First-principles data

| Crystal | Symmetry | Case | Theory | Remark | Result | measured |
|---|---|---|---|---|---|---|
| CdZr2Al | P4/mmm | - | DFT-PBEsol | - | elastic constant C13 75.82 GPa; elastic constant C33 150.8 GPa; elastic constant C44 79.52 GPa; Poisson's ratio (Hill average) 0.296; longitudinal speed of sound in a polycrystal 4.956 km/s; transverse speed of sound in a polycrystal 2.668 km/s | - |
| In<sub>7</sub>N<sub>3</sub>As<sub>3</sub>Sb | No. 44 | -2.4% uniaxial strain along [001], other dimensions held | DFT-r2SCAN | - | mean distance to the nearest neighbour 2.395 Å; shortest distance from N to its first shell of neighbours 2.200 Å; longest distance from N to its first shell of neighbours 2.267 Å | - |
| Mg3BN3 | P4/mmm | - | DFT-r2SCAN | - | distance to the next valence band 1.67 eV | - |
| GdCoAl5 | P4/mmm | - | DFT-r2SCAN | - | interband ε2 (3 eV) 17; interband ε2 (5 eV) 11 | - |
| Y<sub>2</sub>Ni<sub>3</sub>CuGa<sub>4</sub> | No. 115 | - | DFT-r2SCAN | - | mean Bader basin volume (Y) 15.4 Å³; mean Bader basin volume (Ni) 16.5 Å³; mean Bader basin volume (Cu) 15.4 Å³; mean Bader basin volume (Ga) 16.6 Å³ | - |
| Bi6ZnO7(PO4)2 | C2 | Er on Bi's site, site 4c at 0.03 0.54 0.74, in the growth that favours it most | r2SCAN with HSE06 band edges | - | formation energy with Fermi level at valence band top (charge +2) -0.17 eV; formation energy with Fermi level at valence band top (charge +1) -0.07 eV; formation energy with Fermi level at valence band top (charge 0) 0.66 eV | - |
| Zr<sub>3</sub>S<sub>3</sub>Se<sub>2</sub>Te | No. 8 | - | r2SCAN+D3(BJ) | - | formation energy -1.63 eV/atom | - |
| SrAs<sub>2</sub>O<sub>6</sub> | No. 162 | As vacancy (V<sub>As</sub>), in the growth that favours it most | r2SCAN with HSE06 band edges | - | formation energy with Fermi level in mid gap 7.91 eV | - |
| rock-salt CaS | Fm-3m | Li on Ca's site, in the growth that favours it most | r2SCAN with HSE06 band edges | further charges may be stable | formation energy with Fermi level in mid gap 0.18 eV | - |
| LaY<sub>3</sub>S<sub>4</sub> | No. 65 | - | DFT-r2SCAN | - | mean Bader charge (La) 1.49 e; mean Bader charge (Y) 1.75 e; mean Bader charge (S) -1.68 e | - |
| Ge<sub>2</sub>ON<sub>2</sub> | No. 36 | at 600 K | DFT-r2SCAN | - | cubic forces at classical thermal displacements percent of harmonic 19; four phonon percent of heat carrying phonons scattering 13; tunnelling percent of conductivity 2 | - |
| Tl<sub>3</sub>Mn<sub>2</sub>PaS<sub>6</sub> | No. 12 | - | DFT-r2SCAN | - | calculated least direct gap 1.25 eV; calculated band gap with spin-orbit coupling 1.11 eV | - |
| double perovskite Ba<sub>2</sub>TmNbO<sub>6</sub> | - | Ba vacancy (V<sub>Ba</sub>) | DFT-HSE06 | 4f levels left out | transition level above valence band (0/-2) 0.66 eV; transition level below conduction band (0/-2) 3.84 eV | - |
| PuIn | No. 123 | - | DFT-r2SCAN | - | interband ε2 (3 eV) 11; interband ε2 (5 eV) 7.3 | - |
| Y<sub>2</sub>RhPtGa<sub>4</sub> | No. 38 | - | DFT-r2SCAN | - | elastic constant (C44) 35.3 GPa; elastic constant (C55) 58.9 GPa; elastic constant (C66) 81.3 GPa | - |
| BaAl<sub>4</sub>Se<sub>7</sub> | No. 31 | - | r2SCAN+rVV10 | - | distance to the next valence band 0.00 eV | - |
| Ni<sub>6</sub>RhZn | No. 123 | - | r2SCAN with spin–orbit coupling | - | spin magnetisation 0.62 T | - |
| LaTaO<sub>4</sub> | No. 15 | (010) slab, against: GaN | DFT-r2SCAN | - | surface semilocal ionisation energy 7.15 eV; surface semilocal electron affinity 2.52 eV | - |
| Mo<sub>15</sub>Sn<sub>2</sub>Se<sub>19</sub> | No. 167 | -3% biaxial strain in the (0001) plane | DFT-r2SCAN | without LO-TO splitting | highest zone-center phonon frequency 313 cm-1 | - |
| Ta<sub>3</sub>Ru | No. 225 | - | DFT-PBEsol | - | bulk modulus 245 GPa | - |
| Al<sub>5</sub>NPAs<sub>3</sub> | No. 8 | - | r2SCAN+D3(BJ)-ATM | - | hole mass (harmonic mean over directions) 0.429 m_e | - |
| Zn<sub>26</sub>ZrSe<sub>27</sub> | No. 216 | - | r2SCAN+rVV10 | - | formation energy -0.80 eV/atom | - |
| CoRh2Te6 | C2/m | - | r2SCAN+rVV10 | - | field gradient Vzz (Co) 1.84 ×10²¹ V/m²; field gradient's asymmetry (Co) 0.37; quadrupole coupling size (Co) 18.7 MHz; highest NQR line (Co) 3.94 MHz; field gradient Vzz (Rh) 1.55 ×10²¹ V/m²; field gradient's asymmetry (Rh) 0.54 | - |
| ZnBeSe<sub>2</sub> | No. 31 | at 600 K | DFT-r2SCAN | - | lattice thermal conductivity (a) 9.3 W/(m K); lattice thermal conductivity (b) 6.8 W/(m K); lattice thermal conductivity (c) 7.7 W/(m K) | - |
| layered CoLiO2 | - | at 300 K | r2SCAN+U | - | cubic forces at classical thermal displacements percent of harmonic 14; four phonon percent of heat carrying phonons scattering 16; tunnelling percent of conductivity 1 | - |
| PdSn<sub>3</sub> | No. 59 | -0.5% biaxial strain in the (001) plane | MACE-MPA-0 (machine-learned potential) | - | volume 23.8 Å³/atom | unstrained PdSn3 (Cmce): volume = 22.45 Å³/atom (diffraction) |
| CrRu<sub>3</sub> | No. 44 | - | DFT-r2SCAN | - | electrons per atom (filled shells, Cr 3d) 4.9; band centre from the Fermi level (filled shells, Cr 3d) -2.16 eV; electrons per atom (filled shells, Ru 4d) 7.2; band centre from the Fermi level (filled shells, Ru 4d) -3.02 eV | - |
| RbNaScCl5 | C2/c | - | r2SCAN+rVV10 | - | field gradient Vzz (Rb) -3.65 ×10²¹ V/m²; field gradient's asymmetry (Rb) 0.48; quadrupole coupling size (Rb) 11.8 MHz; highest NQR line (Rb) 6.10 MHz; field gradient Vzz (Na) 0.89 ×10²¹ V/m²; field gradient's asymmetry (Na) 0.35 | - |
| KCaFeBr5 | C2/c | - | DFT-HSE06 | - | calculated least direct gap 3.64 eV | - |
| Ti6Zn5Al | Cmmm | - | DFT-r2SCAN | - | elastic constant (C44) 107 GPa; elastic constant (C55) 107 GPa; elastic constant (C66) 2.3 GPa | - |
| Dy<sub>5</sub>Zn<sub>3</sub> | No. 123 | - | DFT-r2SCAN | - | formation energy -0.29 eV/atom | - |
| K2TlSnCl5 | Cmc21 | - | r2SCAN+rVV10 | - | energy above hull 58 meV/atom; cohesive energy 3.23 eV/atom; density 3.67 g/cm³; formation energy with spin-orbit coupling -1.626 eV/atom | - |